Calculated properties

At the hybrid DFT (HSE06) level, Mg2Hg4Se5S in P1 shows a volume of 27.8 Å³/atom.
According to rVV10, 2H-WSe2 in P63/mmc has a volume of 21.5 Å³/atom. Measurements on it find a volume of 20.26 Å³/atom (diffraction).
At the DFT (r2SCAN) level, K2PdC2 in P-3m1 shows a bulk modulus of 38 GPa.
According to hybrid DFT (HSE06), BaSr<sub>3</sub>F<sub>8</sub> in Pm-3m, no. 221 has a calculated least direct gap of 8.90 eV and a calculated band gap with spin-orbit coupling of 8.60 eV.
At the r²SCAN+rVV10 level, Rb<sub>2</sub>LaNpSe<sub>4</sub> in P2/m, no. 10 shows a distance to the next valence band of its spin of 0.28 eV.
According to r²SCAN+rVV10, I4/mcm Nb5Ge3(101) on Fm-3m K2Te(111) has a shortest distance across of 2.99 Å and an interface dipole of 2.64 eV.
At the r²SCAN with HSE06 band edges level, a substitutional carbon impurity at the silicon site in Ba<sub>2</sub>AgSi<sub>3</sub> in Fddd, no. 70 (16f (0.12, 0.47, 0.12), growth conditions giving the lowest defect formation energy) shows a formation energy with Fermi level at valence band top (charge 0) of 1.98 eV.
At the r²SCAN with HSE06 band edges level, a substitutional tungsten impurity at the tantalum site in M'-LuTaO<sub>4</sub> in P2/c, no. 13 shows a unpaired electrons (charge +1) of 0.00, a unpaired electrons (charge 0) of 1 and a unpaired electrons (charge -1) of 2.